According to GGA-PBEsol, antifluorite sodium telluride (Na2Te) has a lowest zone-centre optic mode frequency (negative when imaginary) of 137.5 cm-1, a mean linear thermal expansivity at room temperature of 26.99 10⁻⁶/K, a Grüneisen coefficient at a temperature of 300 K of 1.297, a constant-pressure heat capacity (Cp) at room temperature of 74.88 J/(mol K) and an absolute entropy at 298.15 K of 124.83 J/(mol K). When it is measured, the heat capacity is 77.3 J/(mol K) (C1 type, 298.15 K).

According to GGA-PBEsol, GaAl2As3 (space group P3m1, trigonal) has a lowest zone-centre optic mode frequency (negative when imaginary) of 60.13 cm-1, a mean linear thermal expansivity at room temperature of 4.383 10⁻⁶/K, a linear thermal expansion coefficient perpendicular to the c axis at room temperature of 4.330 10⁻⁶/K, an αc at room temperature of 4.490 10⁻⁶/K, a Grüneisen coefficient at a temperature of 300 K of 0.574 and a constant-pressure heat capacity (Cp) at room temperature of 135.12 J/(mol K).

At the GGA-PBEsol level, cubic cadmium telluride (CdTe) shows a mean linear thermal expansivity at room temperature of 5.265 10⁻⁶/K, a Grüneisen coefficient at a temperature of 300 K of 0.557, a constant-pressure heat capacity (Cp) at room temperature of 48.82 J/(mol K) and an absolute entropy at 298.15 K of 95.02 J/(mol K). Experiment gives it a linear thermal expansion coefficient of 4.9 10⁻⁶/K (300 K), a Grüneisen parameter of -0.85 (limit T to 0 K, from thermal data), a heat capacity of 50.05 J/(mol K) (298.15 K) and a standard entropy of 100 J/(mol K) (single crystal, 298 K).

At the r2SCAN, harmonic level, CsRaBiThO6 (space group F-43m, cubic) shows a band-edge frequency ratio f_upper/f_lower of the first phononic bandgap calculated with r2SCAN (1 if no gap exists) of 1.17, an E_ZPE (r2SCAN) of 45.3 meV per atom and a lattice vibrational entropy (r2SCAN, T = 298 K) of 290 J/(mol K).

According to r2SCAN+rVV10, harmonic, RbLiSiP2 (space group P4222) has a band-edge frequency ratio f_upper/f_lower of the first phononic bandgap calculated with r2SCAN (1 if no gap exists) of 1, an E_ZPE (r2SCAN) of 47.3 meV per atom and a lattice vibrational entropy (r2SCAN, T = 298 K) of 138.5 J/(mol K).

At the r2SCAN, harmonic, at constant volume level, SrMgVN3 (space group P2_1, monoclinic) shows a harmonic heat capacity at 298 K by r2SCAN of 110.4 J/(mol K).

At the a learned potential, quasi-harmonic to first order, at constant pressure, on a structure that the potential relaxed and DFT didn't level, CaAgBi (space group P6_3mc, hexagonal) shows a constant-pressure heat capacity at room temperature from a machine-learning potential of 75.6 J/(mol K).

At the GGA-PBEsol level, TiS (titanium monosulfide) (space group P-6m2, hexagonal) shows a lowest zone-centre optic mode frequency (negative when imaginary) of 345.6 cm-1, a mean linear thermal expansivity at room temperature of 7.774 10⁻⁶/K, a linear thermal expansion coefficient perpendicular to the c axis at room temperature of 8.296 10⁻⁶/K, an αc at room temperature of 6.732 10⁻⁶/K, a Grüneisen coefficient at a temperature of 300 K of 1.465 and a constant-pressure heat capacity (Cp) at room temperature of 42.74 J/(mol K). Measurements on TiS (P63/mmc) find a heat capacity of 48.1 J/(mol K) (298.15 K).

According to PET-OMAD-S (machine-learned potential), AlB2-type NbB2 (space group P6/mmm) (at 2 GPa) has an absolute entropy at 298.15 K of 40.26 J/(mol K). Experimentally, NbB2 (P6/mmm) at ambient pressure has a standard entropy of 38.1 J/(mol K) (298.15 K, low-temperature heat capacity).

According to PET-OMAD-S (machine-learned potential), hcp Ru (space group P63/mmc) (at 9 GPa) has an absolute entropy at 298.15 K of 25.65 J/(mol K). In the lab, Ru (P63/mmc) at ambient pressure shows a standard entropy of 28.5 J/(mol K) (298.15 K, evaluated compilation).

According to PET-OMAD-S (machine-learned potential), TaTiAl6 (space group Cmmm) has a mean linear thermal expansivity at room temperature of 11.88 10⁻⁶/K, a Grüneisen coefficient at a temperature of 300 K of 1.711, a constant-pressure heat capacity (Cp) at room temperature of 179.84 J/(mol K) and an absolute entropy at 298.15 K of 190.80 J/(mol K).

According to PBEsol, quasi-harmonic to first order, at constant pressure, with the electrons' part, if any, Hf2Zr3Ir3N (space group P6_3/mcm, hexagonal) has an isobaric heat capacity Cp at room temperature (PBEsol) of 217.8 J/(mol K).